Calculated properties

At the rev-vdW-DF2 level, gallium monosulfide (GaS) (#166) shows a cell volume per atom of 21.8 Å3/atom. In experiments on GaS (P63/mmc), the volume is 21.57 Å³/atom (diffraction).

At the MS2 level, MnCo₂Ge (#225) (under 2.5 GPa) shows a total magnetic moment per atom of 1.25 μ_B/atom. When MnCo2Ge (Fm-3m) at ambient pressure is measured, the saturation moment per atom is 1.278 μB (saturation magnetisation).